formula	symmetry	system	experiment	theory	volume [Å³/atom]
NpPt	Cmcm	under biaxial strain of +1% in the (001) plane	-	HSE06 hybrid DFT	23.7
CoO₆SeSr	C2	-	-	r²SCAN+U	12.3
ZnTiO3	P-1	-	-	HISS	14.1
O₄SbTm	P2₁/c	-	-	r2SCAN meta-GGA	12.1
AcHSn	Cmcm	-	-	r2SCAN meta-GGA	23.5
tetragonal LaO₄V	I4₁/amd	uniaxial [100] strain of +1%	unstrained LaO4V (P21/c): volume = 13.91 Å³/atom (diffraction)	r2SCAN meta-GGA	15.3
InLi₂Mg	Fm3̄m	-	-	r2SCAN meta-GGA	18.6
Ba2BiTaO6	R-3	-	-	PET-OMat-S (machine-learned potential)	16.2
AsCa₄ClSe₂	I4/mmm	-	-	r²SCAN+rVV10	25.7
Hg₃Mg₈RuS₁₂	P1	-	-	r2SCAN meta-GGA	23.4
Mg₅Rh₆V	Cmmm	-	-	N12	14.4
As₃RbZn₄	P4/mmm	under biaxial strain of -0.5% in the (001) plane	unstrained As3RbZn4 (P4/mmm): volume = 22.52 Å³/atom (200 K, diffraction)	MACE-MPA-0 (machine-learned potential)	23.4
Al₃Cr	Pm3̄m	-	-	r2SCAN meta-GGA	14.8
MnFe2PtN	P4/mmm	-	-	r2SCAN meta-GGA	11.8
Ba₂O₅Te	C2/c	-	-	r2SCAN meta-GGA	16.0
ordered Ta₀.₇₅Nb₀.₂₅N	Imm2	under biaxial strain of +0.5% in the (010) plane	-	r2SCAN meta-GGA	10.9